Simulation summary

| Formula | Symmetry | Functional | Remark | Result | expt. |
|---|---|---|---|---|---|
| K2TbTmTe4 | P2/m | r²SCAN+rVV10 shifted to the HSE06 gap | - | static refractive index n(0) 2.50; ε_inf 6.25; refractive index at a wavelength of 589 nm 2.79; long-wavelength birefringence 0.173; birefringence at 589 nm 0.312; direct optical absorption onset E_onset at 1 μm⁻¹ 2.89 eV | - |
| potassium manganese hafnium sulfide (K₂MnHf₃S₈) | R3m, no. 160 | r²SCAN+rVV10 shifted to the HSE06 gap | - | static refractive index n(0) 2.32; ε_inf 5.40; refractive index at a wavelength of 589 nm 2.54; long-wavelength birefringence 0.283; birefringence at 589 nm 0.471; direct optical absorption onset E_onset at 1 μm⁻¹ 2.08 eV | - |
| ordered CdSe₀.₂₅S₀.₇₅ | Pmn2₁, no. 31 | r²SCAN+rVV10 shifted to the HSE06 gap | - | static refractive index n(0) 2.33; ε_inf 5.43; refractive index at a wavelength of 589 nm 2.62; long-wavelength birefringence 0.011; birefringence at 589 nm 0.020; direct optical absorption onset E_onset at 1 μm⁻¹ 2.08 eV | CdSe0.25S0.75 (alloy, P63mc): refractive index = 2.32 (film, transmission) |
| francium sodium holmium bromide (Fr₂NaHoBr₆) | Fm3̄m, no. 225 | r²SCAN+rVV10 shifted to the HSE06 gap | 4f levels left out | static refractive index n(0) 1.78; ε_inf 3.18; refractive index at a wavelength of 589 nm 1.82; Abbe coefficient 34; direct optical absorption onset E_onset at 1 μm⁻¹ 5.75 eV; calculated optical absorption onset relative to Eg 0.17 eV | - |
| rubidium lanthanum plutonium sulfide (Rb₃La₃PuS₈) | R3̄m, no. 166 | r²SCAN+rVV10 shifted to the HSE06 gap | - | static refractive index n(0) 2.10; ε_inf 4.41; refractive index at a wavelength of 589 nm 2.27; long-wavelength birefringence 0.183; birefringence at 589 nm 0.355; direct optical absorption onset E_onset at 1 μm⁻¹ 2.15 eV | - |
| C2H8ONI | P-1 | r²SCAN+rVV10 shifted to the HSE06 gap | - | static refractive index n(0) 1.73; ε_inf 2.99; refractive index at a wavelength of 589 nm 1.76; long-wavelength birefringence 0.052; birefringence at 589 nm 0.057; Abbe coefficient 34 | - |
| Ca₂O₉Rb₂Si₃ | Pc, no. 7 | r²SCAN shifted to the HSE06 gap | - | static refractive index n(0) 1.57; ε_inf 2.47; refractive index at a wavelength of 589 nm 1.58; long-wavelength birefringence 0.005; birefringence at 589 nm 0.005; Abbe coefficient 65 | - |
| C₃H₇N₃O₅ | C2/c, no. 15 | r²SCAN+rVV10 shifted to the HSE06 gap | - | static refractive index n(0) 1.63; ε_inf 2.64; refractive index at a wavelength of 589 nm 1.64; long-wavelength birefringence 0.312; birefringence at 589 nm 0.330; Abbe coefficient 48 | - |
| Li2VO2(PO4) | Pna21 | r²SCAN shifted to the HSE06 gap | - | static refractive index n(0) 1.87; ε_inf 3.51; refractive index at a wavelength of 589 nm 1.91; long-wavelength birefringence 0.064; birefringence at 589 nm 0.071; Abbe coefficient 30 | - |
| CaYSe2F | P4/nmm | r²SCAN shifted to the HSE06 gap | - | static refractive index n(0) 2.40; ε_inf 5.77; refractive index at a wavelength of 589 nm 2.49; long-wavelength birefringence 0.039; birefringence at 589 nm 0.148; direct optical absorption onset E_onset at 1 μm⁻¹ 0.66 eV | - |
| Br₄Hg₇P₆ | P2₁/c, no. 14 | r²SCAN shifted to the HSE06 gap | - | static refractive index n(0) 2.77; ε_inf 7.68; refractive index at a wavelength of 589 nm 3.09; long-wavelength birefringence 0.034; birefringence at 589 nm 0.037; direct optical absorption onset E_onset at 1 μm⁻¹ 2.78 eV | - |
| gallium chromium sulfide (GaCr₅S₈) | Cm, no. 8 | r²SCAN shifted to the HSE06 gap | - | static refractive index n(0) 2.99; ε_inf 8.97; refractive index at a wavelength of 589 nm 3.49; long-wavelength birefringence 0.156; birefringence at 589 nm 0.270; direct optical absorption onset E_onset at 1 μm⁻¹ 2.28 eV | - |
| sodium thulium sulfide (NaTmS₂) | R3̄m, no. 166 | r²SCAN shifted to the HSE06 gap | - | static refractive index n(0) 2.19; ε_inf 4.81; refractive index at a wavelength of 589 nm 2.29; long-wavelength birefringence 0.107; birefringence at 589 nm 0.131; Abbe coefficient 17 | - |
| hexatitanic acid (Ti₆O₁₁(OH)₂) | C2/m, no. 12 | r²SCAN shifted to the HSE06 gap | - | static refractive index n(0) 2.08; ε_inf 4.32; refractive index at a wavelength of 589 nm 2.15; long-wavelength birefringence 0.091; birefringence at 589 nm 0.096; Abbe coefficient 22 | - |
| strontium lead cadmium chloride (SrPb₂CdCl₈) | P2/m, no. 10 | r²SCAN shifted to the HSE06 gap+SOC | - | static refractive index n(0) 1.92; ε_inf 3.67; refractive index at a wavelength of 589 nm 1.98; long-wavelength birefringence 0.041; birefringence at 589 nm 0.044; Abbe coefficient 20 | - |
| Br₄Cl₂NbRb₂ | I4/mmm, no. 139 | r²SCAN+rVV10 shifted to the HSE06 gap | - | static refractive index n(0) 1.91; ε_inf 3.66; refractive index at a wavelength of 589 nm 1.98; long-wavelength birefringence 0.018; birefringence at 589 nm 0.026; direct optical absorption onset E_onset at 1 μm⁻¹ 1.88 eV | - |
| strontium gold scandium telluride (SrAuScTe₃) | Pnma, no. 62 | r²SCAN+rVV10 shifted to the HSE06 gap | - | static refractive index n(0) 3.18; ε_inf 10.1; refractive index at a wavelength of 589 nm 4.01; long-wavelength birefringence 0.104; birefringence at 589 nm 0.473; direct optical absorption onset E_onset at 1 μm⁻¹ 1.17 eV | - |
| thallium erbium fluoride (Tl₂ErF₅) | Immm, no. 71 | r²SCAN shifted to the HSE06 gap | - | static refractive index n(0) 1.70; ε_inf 2.90; refractive index at a wavelength of 589 nm 1.74; long-wavelength birefringence 0.087; birefringence at 589 nm 0.102; Abbe coefficient 30 | - |
| apatite-type IO₁₂P₃Pb₅ | - | r²SCAN shifted to the HSE06 gap+SOC | - | static refractive index n(0) 2.15; ε_inf 4.61; refractive index at a wavelength of 589 nm 2.24; long-wavelength birefringence 0.022; birefringence at 589 nm 0.032; direct optical absorption onset E_onset at 1 μm⁻¹ 3.59 eV | - |
| rubidium barium yttrium chloride (RbBaYCl₆) | P3̄1c, no. 163 | r²SCAN+rVV10 shifted to the HSE06 gap | - | static refractive index n(0) 1.62; ε_inf 2.63; refractive index at a wavelength of 589 nm 1.64; long-wavelength birefringence 0.027; birefringence at 589 nm 0.029; Abbe coefficient 44 | - |
| cesium sodium mercury fluoride (CsNaHgF₆) | P312, no. 149 | r²SCAN shifted to the HSE06 gap | - | static refractive index n(0) 1.64; ε_inf 2.69; refractive index at a wavelength of 589 nm 1.73; long-wavelength birefringence 0.014; birefringence at 589 nm 0.014; direct optical absorption onset E_onset at 1 μm⁻¹ 2.63 eV | - |
| AgAuGa2Se4 | I-4 | r²SCAN+rVV10 shifted to the HSE06 gap | - | static refractive index n(0) 2.96; ε_inf 8.77; refractive index at a wavelength of 589 nm 3.17; long-wavelength birefringence 0.020; birefringence at 589 nm 0.178; direct optical absorption onset E_onset at 1 μm⁻¹ 0.91 eV | - |
| iron silicide (Fe₂Si₃) | Pbcn, no. 60 | r²SCAN shifted to the HSE06 gap | - | static refractive index n(0) 4.26; ε_inf 18.2; refractive index at a wavelength of 589 nm 6.03; long-wavelength birefringence 0.368; birefringence at 589 nm 1.504; direct optical absorption onset E_onset at 1 μm⁻¹ 1.74 eV | - |
| BaSn(BO3)2 | R-3 | r²SCAN shifted to the HSE06 gap | - | static refractive index n(0) 1.71; ε_inf 2.93; refractive index at a wavelength of 589 nm 1.73; long-wavelength birefringence 0.058; birefringence at 589 nm 0.062; Abbe coefficient 60 | - |
| C₄H₂Cl₂N₂ | P2₁/c, no. 14 | r²SCAN+rVV10 shifted to the HSE06 gap | - | static refractive index n(0) 1.78; ε_inf 3.18; refractive index at a wavelength of 589 nm 1.82; long-wavelength birefringence 0.432; birefringence at 589 nm 0.474; Abbe coefficient 28 | - |
| platinum scandium tantalum oxide (PtScTaO₆) | P4₂nm, no. 102 | r²SCAN shifted to the HSE06 gap | - | static refractive index n(0) 2.33; ε_inf 5.42; refractive index at a wavelength of 589 nm 2.42; long-wavelength birefringence 0.146; birefringence at 589 nm 0.161; Abbe coefficient 18 | - |
| manganese tin sulfide (MnSn₂S₃) | Pnma, no. 62 | r²SCAN+rVV10 shifted to the HSE06 gap | - | static refractive index n(0) 3.20; ε_inf 10.3; refractive index at a wavelength of 589 nm 3.83; long-wavelength birefringence 0.196; birefringence at 589 nm 0.684; direct optical absorption onset E_onset at 1 μm⁻¹ 1.42 eV | - |
| CsRbGeOSe2 | P-1 | r²SCAN+rVV10 shifted to the HSE06 gap | - | static refractive index n(0) 1.91; ε_inf 3.67; refractive index at a wavelength of 589 nm 1.98; long-wavelength birefringence 0.274; birefringence at 589 nm 0.330; Abbe coefficient 18 | - |
| Cs₃O₈S₂Tl | P3̄m1, no. 164 | r²SCAN shifted to the HSE06 gap+SOC | - | static refractive index n(0) 1.66; ε_inf 2.76; refractive index at a wavelength of 589 nm 1.68; long-wavelength birefringence 0.007; birefringence at 589 nm 0.008; Abbe coefficient 50 | - |
| barium antimonate (BaSb₂O₆) | P3̄1m, no. 162 | r²SCAN shifted to the HSE06 gap | - | static refractive index n(0) 1.79; ε_inf 3.19; refractive index at a wavelength of 589 nm 1.81; long-wavelength birefringence 0.028; birefringence at 589 nm 0.030; Abbe coefficient 45 | - |
| andradite (Ca₃Fe₂O₁₂Si₃) | - | r²SCAN+U shifted to the HSE06 gap | - | static refractive index n(0) 1.84; ε_inf 3.39; refractive index at a wavelength of 589 nm 1.88; Abbe coefficient 29; direct optical absorption onset E_onset at 1 μm⁻¹ 4.07 eV; calculated optical absorption onset relative to Eg 0.14 eV | refractive index = 1.887 (powder, at 589 nm, grain immersion in white light) |
| radium strontium selenide (RaSrSe₂) | R3̄m, no. 166 | r²SCAN+rVV10 shifted to the HSE06 gap | - | static refractive index n(0) 2.18; ε_inf 4.74; refractive index at a wavelength of 589 nm 2.29; long-wavelength birefringence 0.011; birefringence at 589 nm 0.018; Abbe coefficient 13 | - |